First-principles data

vacancy-ordered double perovskite Rb2SnCl6, -2% uniaxial strain parallel to [001] by GW (G0W0 from HSE06) => computed E_g 5.61 eV [measured: unstrained Rb2SnCl6 (Fm-3m): optical gap 4.42 eV (powder, diffuse reflectance)]
BaSc2Bi2O (P4/mmm) by HSE06 => computed E_g 0.00 eV
Sc2TiNb3Mo3Ga3 (Cmm2) by r²SCAN => computed E_g 0.00 eV
Cs2LiBiCl6 (Fm-3m) by HSE06 => computed E_g 4.53 eV
CrPd3Au12 (P4/mmm) by HSE06 => computed E_g 0.00 eV
trirutile-type MgBi2O6, +1.5% uniaxial strain parallel to [110] by HSE06 => computed E_g 1.01 eV [measured: MgBi2O6 (P42/mnm): band gap 1.8 eV (approximate, n-type conducting)]
Pb2CdSnS4 (R3m), at the lattice parameters of Pb2CdSnSe4 by HSE06 (remark: doubtful: a control may not isolate what it is meant to, or may not be quite as described) => computed E_g 1.34 eV
C36H34O4 (P-1) by HSE06 => computed E_g 2.05 eV